DFT results

tetragonal Pt2NiTi (P4/mmm, tetragonal)
functional: r2SCAN meta-GGA
R at λ = 450 nm: 68 %
R at λ = 550 nm: 64 %
R at λ = 633 nm: 63 %
R at λ = 650 nm: 64 %

orthorhombic Ni2Sc6Si (Immm, orthorhombic)
functional: r2SCAN meta-GGA
lightness in the CIE L*a*b* color space: 77
redness (a*): -1
b* coordinate in CIELAB colour space: 3
C*_ab: 4

orthorhombic Al3PdNb12 (Pmmm, orthorhombic)
functional: r2SCAN meta-GGA
bare plasma frequency ω_pl: 2.83 eV
rms electron group velocity at E_F: 2.08 ×10⁵ m/s
ρ_0λ product: 14.0 ×10⁻¹⁶ Ω m²
ħω_p,min: 2.41 eV
ħω_p (max): 3.05 eV
resistivity–mean free path product along the best axis: 12.4 ×10⁻¹⁶ Ω m²

monoclinic Zn4Rh2La3 (C2/m, monoclinic)
functional: r2SCAN meta-GGA
elastic stiffness C44: 14.7 GPa
elastic stiffness C55: 21.1 GPa
elastic stiffness C66: 17.5 GPa
elastic stiffness C15: -8.6 GPa
elastic stiffness C25: -13.1 GPa
elastic stiffness C35: -6.4 GPa

orthorhombic MoHfB2 (Amm2, orthorhombic)
functional: PET-OMAD-S (machine-learned potential)
frequency of the lowest Γ-point optical mode (negative values denote imaginary frequencies): 179.5 cm⁻¹

monoclinic YLa5N6 (C2/m, monoclinic)
functional: HSE06 hybrid DFT
theoretical direct gap E_g^dir: 0.82 eV
theoretical band gap with SOC: 0.74 eV
theoretical minimum vertical band gap in the presence of SOC: 0.74 eV

Rh2O3(II)-type ferric oxide (Pbcn, orthorhombic)
functional: r2SCAN meta-GGA
magnetization M: 2.0 μ_B/atom
lab value: Fe2O3 (γ): saturation moment per atom 0.46 μB

orthorhombic TaLi2O3 (Fddd, orthorhombic)
functional: r2SCAN meta-GGA
spin-orbit-corrected cohesive energy E_coh: 5.76 eV/atom

rhombohedral Al2ZnCu4Sc (R-3m, rhombohedral)
functional: r2SCAN meta-GGA
bare plasma frequency ω_pl: 5.86 eV
rms electron group velocity at E_F: 6.44 ×10⁵ m/s
ρ_0λ product: 9.88 ×10⁻¹⁶ Ω m²
ħω_p,min: 5.58 eV
ħω_p (max): 6.37 eV
resistivity–mean free path product along the best axis: 8.47 ×10⁻¹⁶ Ω m²

tetragonal InMg2AgTe4 (I-42m, tetragonal)
functional: derived from AMSET without the carriers' screening of phonons (r2SCAN's bands fitted to HSE06's, with spin-orbit coupling), and from the phonons' Boltzmann equation (r2SCAN+rVV10)
maximum n-type thermoelectric figure of merit at 600 K (κ_L scaled from 300 K): 0.234

perovskite neodymium manganite, (100) facet
functional: r2SCAN meta-GGA
remark: 4f levels left out
surface ionization energy: 4.7 eV

monoclinic Fe2AsSe3 (Pm, monoclinic)
functional: r2SCAN meta-GGA
3d orbital population per Fe atom (occupied states): 6.9
DOS-weighted average of E − E_F over occupied Fe 3d states: -1.78 eV
4s orbital population per As atom (occupied states): 1.7
DOS-weighted average of E − E_F over occupied As 4s states: -11.11 eV
4p orbital population per As atom (occupied states): 3.4
DOS-weighted average of E − E_F over occupied As 4p states: -3.65 eV

tetragonal Al5CuLa (P4/mmm, tetragonal)
functional: r2SCAN meta-GGA
lanthanum electric field gradient (V_zz): 3.15 ×10²¹ V/m²
η_Q(La): 0.00
magnitude of C_Q(La): 15.7 MHz
highest La NQR frequency: 3.36 MHz
copper electric field gradient (V_zz): -0.73 ×10²¹ V/m²
η_Q(Cu): 0.00

monoclinic potassium trivanadate (Pc, monoclinic)
functional: HSE06 hybrid DFT
theoretical electronic band gap: 3.6 eV
lab value: KV3O8 (P21/m): band gap 1.91 eV (powder, diffuse reflectance)

hexagonal yttrium oxyselenide (P6_3/mmc, hexagonal)
functional: HSE06 hybrid DFT
theoretical electronic band gap: 3.1 eV

Sr3SiO5 (100)/Gd3GaO6 (110) heterojunction
functional: r2SCAN+rVV10 with HSE06 band edges
remark: 4f levels left out
VBO (Sr3SiO5 − Gd3GaO6): 1.72 eV
CBO (Sr3SiO5 − Gd3GaO6): 2.00 eV

CaH4Se2Br2 (C2/m)
functional: MACE-MPA-0+D3(BJ) (machine-learned potential)
frequency of the lowest Γ-point optical mode (negative values denote imaginary frequencies): -143.8 cm⁻¹

orthorhombic Al6Pd5Ca3 (Pmmn, orthorhombic)
functional: r2SCAN meta-GGA
average Bader volume of Ca: 13.2 Å^3
average Bader volume of Pd: 30.0 Å^3
average Bader volume of Al: 11.3 Å^3

triclinic AuPdF6 (P-1, triclinic)
functional: HSE06 hybrid DFT
theoretical electronic band gap: 1.7 eV

monoclinic ScGe2SbS5 (Cm, monoclinic)
functional: HSE06 hybrid DFT
theoretical electronic band gap: 1.7 eV

rhombohedral Sc2Nd2BaLi2Te6 (R-3m, rhombohedral)
functional: r2SCAN meta-GGA
volume: 29 Å3/atom

trigonal Ti2HfLi6N6 (P-3, trigonal)
functional: r2SCAN meta-GGA
5d orbital population per Hf atom (occupied states): 2.1
occupied Hf 5d band center relative to the valence band maximum: -3.17 eV
3d orbital population per Ti atom (occupied states): 2.2
occupied Ti 3d band center relative to the valence band maximum: -2.79 eV
2p orbital population per N atom (occupied states): 4.5
occupied N 2p band center relative to the valence band maximum: -2.40 eV

tetragonal Mn5Cr4V (P4/mmm, tetragonal)
functional: r2SCAN meta-GGA
remark: metallic, and in good metals electrons carry most of the heat
Pugh's ratio B/G: 1.21
longitudinal sound velocity v_L: 5.43 km s⁻¹
transverse speed of sound: 3.41 km s⁻¹
average sound velocity: 3.75 km s⁻¹
Debye temperature: 464 K
theoretical minimum κ_L: 1.2 W/mK

trigonal PaTlKI6 (P-31c, trigonal)
functional: r2SCAN+rVV10
convex hull distance ΔE_hull: 54 meV per atom
atomisation energy per atom: 3.25 eV/atom
density ρ: 4.82 g/cm3
energy of formation including the spin-orbit interaction: -1.127 eV/atom

tetragonal LiCsS (P4/nmm, tetragonal)
functional: r2SCAN+rVV10
elastic stiffness C11: 49.3 GPa
elastic stiffness C12: 15.3 GPa
elastic stiffness C13: 18.9 GPa
elastic stiffness C33: 34.1 GPa
elastic stiffness C44: 17.3 GPa
elastic stiffness C66: 29.0 GPa

monoclinic AlAuS2 (P2/c, monoclinic), uniaxial ε_[001] = +2.25%, ε_⊥ = 0
functional: DFT (PBEsol)
remark: without LO-TO splitting
highest optical phonon frequency at Γ: 431 cm⁻¹

BaAsSe2 (C2)
functional: r2SCAN+rVV10
energy separation between the two highest valence bands: 0.15 eV

α-quartz SiO2 (P3221), Al on Si's site next to F on O's site
functional: HSE06 hybrid DFT
ε(+/0) − E_v: 0.09 eV
E_c − ε(+/0): 7.70 eV
ε(0/2−) − E_v: 6.72 eV
E_c − ε(0/2−): 1.06 eV

LiMgGa4 (P-6m2)
functional: r2SCAN meta-GGA
mean atoms-in-molecules (AIM) charge on Li: 0.88 e
mean atoms-in-molecules (AIM) charge on Mg: 1.59 e
mean atoms-in-molecules (AIM) charge on Ga: -0.62 e

SrNi2V2O8·2H2O (C2/m)
functional: r2SCAN+U
electron effective mass along the b axis: 13 m_0
electron effective mass at 19° from the normal to the ab plane: 16 m_0
m_e* at 19° from a: 21 m_0

monoclinic GeIrS (P2_1/c, monoclinic)
functional: HSE06 hybrid DFT
theoretical direct gap E_g^dir: 1.80 eV
theoretical band gap with SOC: 1.49 eV
theoretical minimum vertical band gap in the presence of SOC: 1.65 eV

monoclinic SnBe2SiN4 (Pc, monoclinic)
functional: r2SCAN meta-GGA
compression modulus: 197 GPa